First-principles data

As3 B4 N1 (P-43m); LDA; average linear thermal expansion coefficient at 300 K 4.219 ppm/°C; heat-capacity-weighted average of the mode Grüneisen parameters at 300 K 0.953; isobaric heat capacity Cp at T = 300 K 127.92 J/(mol K); entropy (298.15 K) 104.80 J/(mol K)
Ni3Ga4Si3 (Im-3m); PBEsol, quasi-harmonic to first order, at constant pressure, with the electrons' part, if any; PBEsol specific heat at constant pressure at 300 K 241 J/(mol K)
MgNiP (F-43m); GGA-PBEsol; frequency of the lowest Γ-point optical mode (negative values denote imaginary frequencies) 217.9 cm-1; average linear thermal expansion coefficient at 300 K 16.39 ppm/°C; heat-capacity-weighted average of the mode Grüneisen parameters at 300 K 2.180; isobaric heat capacity Cp at T = 300 K 70.08 J/(mol K); entropy (298.15 K) 81.06 J/(mol K)
Ge3 Ir1 La1 (I4mm), element: La; PBEsol, harmonic, at constant volume; PBEsol harmonic phonon heat capacity CV at 298 K 118.5 J/(mol K)
Ba3 O5 Zr1 (P4/mmm); a learned potential, harmonic, at constant volume, on a structure that the potential relaxed and DFT didn't; MLIP harmonic CV(298 K) 195.3 J/(mol K)
rutile tin dioxide (SnO2) (P42/mnm); PET-OMAD-S (machine-learned potential); frequency of the lowest Γ-point optical mode (negative values denote imaginary frequencies) 49.04 cm-1; average linear thermal expansion coefficient at 300 K 3.764 ppm/°C; CTE perpendicular to c at 300 K 4.375 ppm/°C; linear thermal expansion coefficient parallel to the c axis at 300 K 2.540 ppm/°C; heat-capacity-weighted average of the mode Grüneisen parameters at 300 K 0.782; isobaric heat capacity Cp at T = 300 K 56.85 J/(mol K); vs lab value: linear thermal expansion coefficient = 4.32 10⁻⁶/K (tetragonal), linear thermal expansion coefficient = 4 10⁻⁶/K (in the basal plane, 295 K), linear thermal expansion coefficient = 3.7 10⁻⁶/K (along c, 295 K), Grüneisen parameter = 0.88, heat capacity = 52.59 J/(mol K) (cassiterite, 298 K)
Cd1 O4 Zn3 (Cm); GGA-PBEsol; frequency of the lowest Γ-point optical mode (negative values denote imaginary frequencies) 61.13 cm-1; average linear thermal expansion coefficient at 300 K 2.733 ppm/°C; heat-capacity-weighted average of the mode Grüneisen parameters at 300 K 0.402; isobaric heat capacity Cp at T = 300 K 164.24 J/(mol K); entropy (298.15 K) 197.68 J/(mol K)
matlockite-type barium hydride chloride (BaHCl); PBEsol, harmonic, at constant volume; PBEsol harmonic phonon heat capacity CV at 298 K 56.7 J/(mol K)
3C-silicon carbide (SiC), at a pressure of 8 GPa; GGA-PBE; average linear thermal expansion coefficient at 300 K 2.010 ppm/°C; heat-capacity-weighted average of the mode Grüneisen parameters at 300 K 0.673; isobaric heat capacity Cp at T = 300 K 26.64 J/(mol K); entropy (298.15 K) 16.594 J/(mol K); vs lab value: SiC (cubic, beta, F-43m) at ambient pressure: standard entropy = 16.61 J/(mol K) (298.15 K); SiC (phase not stated) at ambient pressure: Grüneisen parameter = 0.76 (high-temperature value, thermal expansion); SiC (β, F-43m) at ambient pressure: linear thermal expansion coefficient = 4.4 10⁻⁶/K (ceramic, sintered with B and C additives), heat capacity = 27.6 J/(mol K) (298 K, whisker)
Cd4 Cs1 P3 (P4/mmm), temperature: 300; PET-OMAD, anharmonic (SCPH), at 300 K (on a structure that the potential relaxed and DFT didn't); MLIP-based SCPH volume V at T = 300 K 25.73 Å³ per atom; lattice vibrational entropy at T = 300 K (SCPH, ML force field) 340.8 J/(mol K)
InAl2P2N (P3m1); PET-OMAD-S (machine-learned potential); frequency of the lowest Γ-point optical mode (negative values denote imaginary frequencies) 69.06 cm-1; average linear thermal expansion coefficient at 300 K 3.869 ppm/°C; CTE perpendicular to c at 300 K 4.371 ppm/°C; linear thermal expansion coefficient parallel to the c axis at 300 K 2.865 ppm/°C; heat-capacity-weighted average of the mode Grüneisen parameters at 300 K 0.595; isobaric heat capacity Cp at T = 300 K 122.04 J/(mol K)
Sb1 Tl3 Zr5 (P63/mcm); a learned potential, quasi-harmonic to first order, at constant pressure, on a structure that the potential relaxed and DFT didn't; MLIP-predicted specific heat at constant pressure at 300 K 221.4 J/(mol K)
RhO2 (P42/mnm); GGA-PBEsol; frequency of the lowest Γ-point optical mode (negative values denote imaginary frequencies) 147.8 cm-1; average linear thermal expansion coefficient at 300 K 3.665 ppm/°C; heat-capacity-weighted average of the mode Grüneisen parameters at 300 K 1.008; isobaric heat capacity Cp at T = 300 K 53.34 J/(mol K); entropy (298.15 K) 46.32 J/(mol K); vs lab value: standard entropy = 45.12 J/(mol K) (298.15 K, second-law value from solid-state emf at 850-1050 K)
Al2 O6 Te1 (P42/mnm), element: Te; a learned potential, harmonic, on a structure that the potential relaxed and DFT didn't; upper-to-lower edge frequency ratio of the lowest phonon band gap (machine-learning potential, 1 if no gap) 1.01; EZP (ML potential) 91.3 meV per atom; vibrational entropy at 298 K by a learned potential 105.3 J/(mol K); MLIP-predicted mean tellurium phonon frequency 284 cm-1; 1D u_rms (Te, 298 K, ML potential) 0.042 angstrom
NaCl-type barium sulfide (BaS); GGA-PBEsol; average linear thermal expansion coefficient at 300 K 13.02 ppm/°C; heat-capacity-weighted average of the mode Grüneisen parameters at 300 K 1.458; isobaric heat capacity Cp at T = 300 K 48.88 J/(mol K); entropy (298.15 K) 78.84 J/(mol K); vs lab value: linear thermal expansion coefficient = 12 10⁻⁶/K (cubic, 298 to 1273 K), heat capacity = 50 J/(mol K) (cubic), standard entropy = 18.7 cal/(mol K) (298.15 K, low-temperature calorimetry)
Cd3 Se4 Zn1 (I-42m); r2SCAN+rVV10, harmonic; high-to-low edge ratio of the lowest-lying vibrational band gap at the r2SCAN level (1 if no gap opens) 1.09; vibrational zero-point energy at the r²SCAN level 24.4 meV per atom; lattice vibrational entropy (r2SCAN, T = 298 K) 329.6 J/(mol K)